Neptunium (Np)
First ionization energy: 6.27 eV

Tin (Sn)
First ionization energy: 7.34 eV

Es
First ionization energy: 6.37 eV

Technetium (Tc)
First ionization energy: 7.12 eV